Calculated properties

- MoCo5 (space group P-62m): DFT (r2SCAN) E_f 0.2 eV atom⁻¹
- CsCuS4 (space group P212121), electrons: r2SCAN + SOC (S²σ/τ)_max at T = 300 K 31 ×10¹⁰ W/(m K² s), (S²σ/τ)_max at T = 600 K 31 ×10¹⁰ W/(m K² s), (S²σ/τ)_max at T = 900 K 28 ×10¹⁰ W/(m K² s)
- C38H16Cl8O4S4 (space group P-1): r2SCAN+rVV10 energy above hull (E_hull) 298 meV/atom, energy of cohesion 5.26 eV atom⁻¹, ρ 1.80 g cm⁻³
- CsK2Au2 (space group Cmc21): HSE12s DOS near E_F (about ±0.2 eV) 0.468 states/eV per atom
- lithium carbide (space group Immm): DFT (r2SCAN) conduction-band Fröhlich electron–phonon coupling constant 1.81, polaron binding energy for electrons 122 meV, polaronic electron mass 0.85 m0, valence-band Fröhlich constant 3.62, E_bind of the hole polaron 251 meV, polaron-renormalized hole effective mass 5.6 m0
- ilmenite CdSnO3 (space group R-3), neutral O vacancy: r2SCAN with the RPA's correction RPA-corrected oxygen vacancy formation energy 4.24 eV
- Ga5PAs4 (space group I-4): hybrid DFT (HSE06) calculated VBM–CBM gap 1.6 eV; vs measured: Ga5PAs4 (alloy, F-43m): band gap = 1.62 eV (300 K)
- Cs2RbHgF5 (space group Immm): hybrid DFT (HSE06) calculated E_g (direct) 4.66 eV, calculated band gap in the presence of spin-orbit coupling 4.14 eV, calculated spin-orbit-corrected direct band-gap energy 4.57 eV